Mo3Ge4Si2 (C2/m), indium-for-germanium substitution (InGe) (next to 3 Ge, 5 Mo and 2 Si), 1-in-12 replacement | PET-OMAD-S (machine-learned potential) | substitution energy E_sub 1.20 eV
hexagonal LaGa2(10-12)/cubic ErNiSb(110) interface | r2SCAN+rVV10 (remark: this method failed a lab check: work of separation) | interface separation energy 1.72 J/m2
Tl2Cr2SnSe6 (C2/m) | r2SCAN+rVV10 | volume 25.7 Å³ per atom
Sr6Al7O16F (I-42d), iron-for-aluminum substitution (FeAl), at (0.02, 0.73, 0.39) on a 16e lattice site | DD-RSH-CAM | ε(2+/1+) − E_v 0.26 eV | E_c − ε(2+/1+) 7.45 eV | ε(1+/0) − E_v 1.39 eV | E_c − ε(1+/0) 6.31 eV | ε(0/1-) − E_v 6.56 eV | E_c − ε(0/1-) 1.15 eV
Sr2Au (I4/mcm), neutral nitrogen interstitial defect (N_i), simulation box of 24 atoms | r2SCAN | density of electronic states g(E) within roughly 0.4 eV on either side of the Fermi level 0.627 states/eV per atom
Dy2O3 (dysprosia) (P-3m1), holes | HSE06 | Seebeck coefficient at 600 K and a carrier concentration of 1e+18 cm⁻³ 682 μV/K | Seebeck coefficient at 600 K and a carrier concentration of 1e+19 cm⁻³ 485 μV/K | Seebeck coefficient at 600 K and a carrier concentration of 1e+20 cm⁻³ 301 μV/K | Seebeck coefficient at 600 K and a carrier concentration of 1e+21 cm⁻³ 170 μV/K
Mg3Ag3Zn8 (Pm-3m), spin-unpolarized | r2SCAN | G-modulus 26.8 GPa | Young modulus 69.7 GPa
RbMgBi (100) surface (P4/nmm), 12.4 Å thick | WC | theoretical bandgap 0.33 eV
Cu2MgO4 (I41/a), copper interstitial (Cu_i) | r2SCAN with HSE06 band edges (remark: further charges may be stable) | PL FWHM (300 K, hole capture, initial charge +1) 0.27 eV
Mg2ScNbN4 (P2/m) | HSE06 + spin-orbit coupling | Seebeck coefficient along the most conductive principal axis at 600 K without doping -382 μV/K | Seebeck coefficient along the most conductive principal axis at 900 K without doping -324 μV/K | intrinsic Seebeck coefficient along the second most conductive axis at 600 K -458 μV/K | intrinsic Seebeck coefficient along the second most conductive axis at 900 K -310 μV/K | zero-doping Seebeck coefficient at 600 K in the third most conductive principal direction 332 μV/K | zero-doping Seebeck coefficient at 900 K in the third most conductive principal direction 362 μV/K
chalcopyrite CuGaTe2 (I-42d), interstitial Te | DD-RSH-CAM | ε(1+/0) − E_v 0.19 eV | E_c − ε(1+/0) 1.55 eV | ε(0/1-) − E_v 1.40 eV | E_c − ε(0/1-) 0.34 eV | ε(1-/2-) − E_v 1.57 eV | E_c − ε(1-/2-) 0.17 eV
LaTaO4 (lanthanum tantalate) (I41/a) | G0W0+BSE (remark: doubtful) | lowest direct exciton binding energy 0.856 eV | photon energy of the first optically allowed exciton resonance 6.350 eV | 589 nm refractive index with excitonic contributions included 2.058
PbIn2S4 (Pnma) | r2SCAN+rVV10 | heat of formation -0.77 eV per atom
Cu4GaTi3Ru4O24 (010) surface (Immm) | r2SCAN | work function Φ 7.10 eV
Pt3ZrTeSe7 (P3m1), Br substituting for Se (site 7 of 7), 1 in 21 | mBEEF (remark: doubtful: it includes the strain energy of another functional's geometry) | substitution energy E_sub 0.72 eV
MnFe4Co2Pd (I4/mmm) | RPA@PBEsol (remark: doubtful: it includes the strain energy of another functional's geometry) | heat of formation -0.01 eV per atom
K2MnF4 (I4/mmm) | r2SCAN+U and HSE06 | highest polar LO phonon frequency 496 cm-1
InGeS3 (P-31m) | SevenNet-l3i5+D3(BJ) (machine-learned potential) | volume 22.3 Å³ per atom
Hg2(AsO4)F (C2/c), O vacancy, site 8f at 0.14 0.3 0.36 | HSE06 (remark: further charges may be stable) | ε(2+/0) − E_v 1.52 eV | E_c − ε(2+/0) 0.69 eV
Ru2PtAl3 (Cmmm), under 1.5 GPa | HSE06 | theoretical bandgap 0.00 eV
Mn3Co (P-1) | r2SCAN | worst-axis ρ_0λ 52.2 ×10⁻¹⁶ Ω m²
Fm-3m CaO(100) on Fm-3m YN(100), fit 2 | r2SCAN+rVV10 | interface separation energy 0.498 J/m2 | shortest distance across the interface 2.61 angstrom | interfacial dipole -0.517 eV
ZnTe (F-43m) | PBEsol+D3(BJ) | volume 26.9 Å³ per atom; vs experimental value: volume = 28.22 Å³/atom (diffraction)
tetragonal lanthanum oxyfluoride (001)/cubic copper niobium selenide (100) interface | r2SCAN+rVV10 with HSE06 band edges | hole barrier from the film into the substrate -1.47 eV | electron barrier from the substrate into the film 2.78 eV
RbKCo2Br8 (P1) | r2SCAN+U+rVV10 | shortest Co–Br bond length 2.31 angstrom | shortest K–Br bond length 3.27 angstrom | shortest Rb–Br bond length 3.55 angstrom
CdHg5Te6 (P31m) | PBEsol | isotropic aggregate V_S 1.341 km/s | Debye temperature (elastic) 138.0 K
La3AlTiS7 (P63) | r2SCAN shifted to the HSE06 gap | long-wavelength refractive index 2.83 | optical permittivity ε_opt 7.99 | n at 589 nm 2.42 | birefringence in the long-wavelength limit 0.871 | Δn at 589 nm 1.064 | direct absorption edge (α = 1 μm⁻¹) 1.30 eV
TiMnRhSi (F-43m) | r2SCAN | ε_s 53.0
BaIr2GaGe (I4mm) | r2SCAN | main component V_zz of the EFG tensor at Ba -18.0 ×10²¹ V/m² | asymmetry parameter η of the Ba EFG tensor 0.00 | Ba quadrupolar coupling magnitude 102 MHz | highest Ba NQR frequency 51.2 MHz | main component V_zz of the EFG tensor at Ga 6.03 ×10²¹ V/m² | asymmetry parameter η of the Ga EFG tensor 0.00
ScZr3Al8 (R3m) | r2SCAN | net magnetization 0.019 T | spin polarization at the Fermi level 23 %
Ca4PtO6 (10-11) surface (R-3c), Ca termination above O, from the bulk band edges | HSE06 | surface ionization energy 5.04 eV
TiPtSi (100) surface (Pnma) | r2SCAN | surface energy σ 2.42 J/m2